DFT results

At the DFT-r2SCAN level, the (001) surface of Ra3Ba4O2(O2)5 [I4/mmm] (atoms: as cut) (remark: from the mean of two faces 0.6 eV apart) shows a surface ionization energy (IE) calculated with a semilocal XC functional of 3.29 eV and a surface electron affinity χ from a semilocal functional of 1.53 eV.
At the r²SCAN+D3 level, the (110) surface of zinc-blende ZnS [F-43m] shows a surface ionization energy (IE) calculated with a semilocal XC functional of 6.30 eV and a surface electron affinity χ from a semilocal functional of 3.53 eV. When it is measured, the surface ionisation energy is 7.5 eV ((110) face, photoemission) and the surface electron affinity is 3.8 eV ((110) face, photoemission ionisation energy minus band gap).